Computed values

| compound | symmetry | system | functional | mean atomic volume [A^3/atom] | experiment |
|---|---|---|---|---|---|
| Li₂BaCaN₂ | P4̄m2, no. 115 | - | r2SCAN meta-GGA | 17.7 | - |
| MnScF₆ | C2/c, no. 15 | - | r2SCAN+U | 13.7 | - |
| CaScSiH | P-6m2 | - | DFT (PBEsol) | 18.5 | - |
| BaInGa₃ | I4mm, no. 107 | - | r2SCAN meta-GGA | 24.5 | - |
| AuCu3-type YPt₃ | - | -1% (001) biaxial strain | PET-OMAD-S (machine-learned potential) | 16.6 | unstrained YPt3 (Pm-3m): volume 16.93 Å³/atom (diffraction) |
| Zr₅Pt₃ | P6₃/mcm, no. 193 | - | r2SCAN meta-GGA | 19.9 | - |
| LuAuSn | P6₃mc, no. 186 | - | r2SCAN meta-GGA | 22.7 | LuAuSn (F-43m): volume 23.58 Å³/atom (diffraction) |
| Ba₂LaNbO₆ | R3̄, no. 148 | - | r2SCAN meta-GGA | 16.2 | Ba2LaNbO6 (C2/m): volume 16.10 Å³/atom (diffraction) |